Calculated properties

Within rVV10, Bi$_{3}$S$_{3}$O$_{2}$ (I4/mmm) (+2.4% biaxial strain in the (001) plane) is found to have a volume of 22 Å³ per atom. Measurements on unstrained Bi3S3O2 (I4/mmm) find a volume of 20.31 Å³/atom (diffraction).
Within r2SCAN, Y$_{2}$O$_{2}$(O$_{2}$) (C2/m) is found to have a shear modulus of 48 GPa and a Young's modulus of 131 GPa.
Co$_{2}$ZrSi$_{2}$ (I4/mmm) was studied in LAK, where its density of states within about 0.2 eV of the Fermi level equals 0.394 states/eV per atom.
Within r2SCAN and r2SCAN+rVV10, Ge$_{4}$TeSe$_{3}$ (Pmn2$_{1}$) is found to have a refractive indices for light polarised (along a) of 6.159, a refractive indices for light polarised (along b) of 5.156 and a refractive indices for light polarised (along c) of 5.032.
The (0 0 1) surface of ZrMnP (Pnma) (Zr-terminated, with P beneath) was studied in r2SCAN, where its work function equals 3.6 eV.
Within r2SCAN+rVV10, C$_{14}$H$_{10}$N$_{6}$S$_{4}$Zn (P2$_{1}$2$_{1}$2) is found to have a nearest neighbours (N–H) of 1.03 Å, a nearest neighbours (C–H) of 1.08 Å, a nearest neighbours (C–N) of 1.17 Å, a nearest neighbours (C–C) of 1.38 Å, a nearest neighbours (C–S) of 1.62 Å and a nearest neighbours (Zn–N) of 1.94 Å.
Within MACE-MPA-0 (machine-learned potential), NiPd$_{3}$InSn (P3m1) is found to have a lowest optical phonon at the zone centre (negative if imaginary) of 50.85 cm⁻¹.
Within r2SCAN with HSE06's shift, a-In$_{0.73}$Ga$_{0.1}$Zn$_{0.09}$Sn$_{0.08}$O$_{1.5}$ (remark: a learned potential made the glass) is found to have a refractive index at 633 nm of 2.124.
The Li$_\text{i}$ defect in K$_{8}$At$_{5}$Br$_{3}$ (R-3m) was studied in r2SCAN+rVV10 with HSE06 band edges, where its transition level above valence band (+1/0) equals 3.85 eV and its transition level below conduction band (+1/0) equals 0.16 eV.
Within r2SCAN+SOC, Mg$_{3}$Pd$_{4}$Ga$_{2}$ (P-3m1) (-1.2% biaxial strain in the (0001) plane) (remark: doubtful) is found to have an energy relative to the unstrained cell of 3.211 meV/atom.
Hf$_{2}$TiC$_{2}$ (C2/m) was studied in r2SCAN+SOC (remark: doubtful: it includes the strain energy of another functional's geometry), where its formation energy equals -0.9 eV per atom.
Within MEAM (force field), iridium (-1.5% uniaxial strain along [111]) is found to have a volume of 14 Å³ per atom. Experiment gives unstrained Ir (Fm-3m) a volume of 14.15 Å³/atom (diffraction).
Within HSE06, chalcopyrite magnesium germanium diphosphide (-1% biaxial strain in the (100) plane) is found to have a lowest optical phonon at the zone centre (negative if imaginary) of 112.8 cm⁻¹.
Within r2SCAN, Zr$_{4}$IrPt (P4/mcc) is found to have a colour CIELAB (L*) of 80, a colour CIELAB (a*) of 2, a colour CIELAB (b*) of 5 and a colour CIELAB (C*) of 5.
Within HSE06, Rb$_{4}$N$_{2}$Cl$_{3}$ (C2/c) is found to have a theoretical band gap of 1.9 eV.
The (0 1 0) surface of TiCoP (Pnma) (3.5 Å film) was studied in LDA, where its density of states within about 0.2 eV of the Fermi level equals 1.036 states/eV per atom.